When L12 MnNi3 [Pm-3m] is calculated with PET-OMat-S (machine-learned potential), the average volume per atom is 11.2 Å3/atom. In experiments on MnNi3 (Pm-3m), the volume is 11.60 Å³/atom (diffraction).
We ran derived from HSE06 and from an estimate of the branch point (r2SCAN+rVV10) on TlInCl2 [P4/mmm] and found that its shifted branch point energy EBP measured from the valence band edge is 1.060 eV.
We ran r2SCAN+rVV10 on a C-for-N substitution (site 4 of 4) in ordered In0.25Al0.75N [Pm, no. 6] (12.5% C doping) and found that its calculated largest gap near EF is 1.742 eV and its calculated electronic gap between occupied and empty levels is 0.000 eV.
We ran r2SCAN with HSE06 band edges on a Fe-for-Ge substitution in beta-NaFeO2-type CdGeN2 (at the chemical potentials of the host's decomposition phases) (remark: further charges may be stable) and found that its charge-state +3 formation energy (EF at the VB maximum) is 0.04 eV, its charge-state +2 formation energy (EF at the VB maximum) is -0.18 eV, its charge-state +1 formation energy (EF at the VB maximum) is 0.67 eV, its charge-state 0 formation energy (EF at the VB maximum) is 1.94 eV and its charge-state -1 formation energy (EF at the VB maximum) is 3.60 eV.
We ran r2SCAN on InCmO3 [R3c, no. 161] and found that its G is 54 GPa and its Young's modulus is 143 GPa.
We ran HSE06 on the Ba 3d5/2 core level of BaTiO3 [Amm2] and found that its binding energy below the valence band edge is 772.47 eV.
We ran r2SCAN and HSE06 on ULiN2 [I4_1/amd, no. 141] and found that its maximum polar-mode LO frequency ωLO is 747 cm-1.
When ordered MnPt5As0.5P0.5 [I4/mmm, no. 139] (ferromagnetic (101) planes stacked antiferromagnetically) is calculated with rMS-RPBEl (remark: doubtful: it includes the strain energy of another functional's geometry), the energy relative to the FM-initialized state is 66.56 meV per Mn atom.